Calculated properties

When orthorhombic Ba3Au4Sb4 (Immm, #71) is calculated with r2SCAN+rVV10, the mean atomic volume is 29.0 A^3/atom. We ran r2SCAN+rVV10 on monoclinic Rb2CeSm2Se6 (C2/m, #12) and found that its mean atomic volume is 33.8 A^3/atom. We ran r2SCAN+rVV10 on CuCr2S3Br (R-3m) and found that its mean atomic volume is 18.1 A^3/atom. We ran r2SCAN meta-GGA on rhombohedral CaAlC2 (R-3m, #166) and found that its mean atomic volume is 14.1 A^3/atom. When monoclinic TlTe2S4 (C2, #5) is calculated with r2SCAN+rVV10, the mean atomic volume is 29.0 A^3/atom. We ran r2SCAN+rVV10 on triclinic Bi2SiSe5 (P-1, #2) and found that its mean atomic volume is 28.6 A^3/atom. We ran r2SCAN+rVV10 on trigonal Li2ThI6 (P321, #150) and found that its mean atomic volume is 37.0 A^3/atom. We ran GGA-PBEsol on monoclinic Ga2AlP3 (Cm, #8) (3 GPa) and found that its mean atomic volume is 19.6 A^3/atom. We ran r2SCAN+rVV10 on monoclinic PdScTe3 (C2/m, #12) and found that its mean atomic volume is 26.1 A^3/atom. We ran PET-MAD-S 1.6 (machine-learned potential) on cubic TiOs2Pb (Fm-3m, #225) and found that its mean atomic volume is 16.4 A^3/atom. When monoclinic La2MgPt2Zn3 (Cm, #8) is calculated with r2SCAN meta-GGA, the mean atomic volume is 20.9 A^3/atom. When rhombohedral MgHg3SeTe3 (R3m, #160) (-0.8% isotropic strain within the (0001) plane) is calculated with PET-OMat-S (machine-learned potential), the mean atomic volume is 34.4 A^3/atom. When hexagonal CdZnS2 (P63mc, #186) is calculated with GGA-PBEsol, the mean atomic volume is 21.9 A^3/atom. When zinc-blende CdSe (F-43m, #216) (-1% isotropic strain within the (110) plane) is calculated with r2SCAN meta-GGA, the mean atomic volume is 28.6 A^3/atom. Experiment gives unstrained CdSe (P63mc) a volume of 28.05 Å³/atom (diffraction). We ran GGA-PBEsol on tetragonal CaCoMnGe2 (I-4m2, #119) and found that its mean atomic volume is 16.2 A^3/atom. When La4AlSi3 (Pmm2) is calculated with r2SCAN meta-GGA, the mean atomic volume is 26.9 A^3/atom.